C, Hf migration by the interstitial mechanism, diamond-cubic, charge +1, unpaired electrons: 1
functional: DFT-HSE06
remark: In r2SCAN a form with the displaced host atom further from the guest, or the host further rearranged, lies up to 1.2 eV below the lowest compact form
3D migration barrier: 2.50 eV

Sc5Sb (#65)
functional: DFT-r2SCAN
net magnetic moment μ: 0.58 μ_B/atom

(100)-oriented Na2TlPO4 surface (#121), 8.4 Å thick film
functional: DFT-PBEsol
surface electron affinity χ: 3.50 eV

Ba2CaWN4 (Fddd)
functional: DFT-r2SCAN
calculated direct band gap: 2.29 eV
bandgap calculated with spin–orbit coupling (SOC): 2.29 eV

quadruple perovskite DyCu3Mn4O12
functional: r2SCAN+U
EFG asymmetry parameter η at the Mn site: 0.00
abs(CQ) for Mn: 10.4 MHz
highest ν_NQR(Mn): 3.12 MHz
electric field gradient (EFG) Vzz at oxygen nuclei: -7.94 ×10²¹ V/m²
EFG asymmetry parameter η at the O site: 0.88
abs(CQ) for O: 4.91 MHz

LaMn2Si2C (#123), without spin polarization
functional: DFT-PBEsol
V/N: 13.6 Å³ per atom

MnAl2TiO6 (#146)
functional: r2SCAN+U and HSE06
ε(0): 15.4

hexagonal Hf(10-10) on a cubic BaSe(100) substrate
functional: r2SCAN+rVV10
remark: this method failed a lab check: work of separation
work of separation per unit area: 1.13 J/m²

ordered In0.8Al0.2P (#119)
functional: DFT-HSE06
calculated Eg (direct): 1.800 eV
expt.: In0.8Al0.2P (P63mc): band gap = 1.8 eV (nanostructure, 300 K, broad cathodoluminescence peak assigned to the shell)

HoTaO4 (P2/c)
functional: DFT-r2SCAN
ε_inf: 4.33
vibrational part of the static dielectric constant: 11.5
RI: 2.08
birefringence δ: 0.087
below-bandgap Fresnel reflectance: 0.123
electronic polarisability: 9.10 Å³ per formula unit

La8AsTe4S3 (#166)
functional: r2SCAN+rVV10
occupied As 4p band center relative to the Fermi level: -2.77 eV
per-atom electron population of the occupied Te(5s) states: 1.6
occupied Te 5s band center relative to the Fermi level: -11.94 eV
per-atom electron population of the occupied Te(5p) states: 4.4
occupied Te 5p band center relative to the Fermi level: -3.63 eV
per-atom electron population of the occupied S(3p) states: 4.5

C8H7IO3 (P-1)
functional: r2SCAN+rVV10
formation energy per atom: -0.31 eV per atom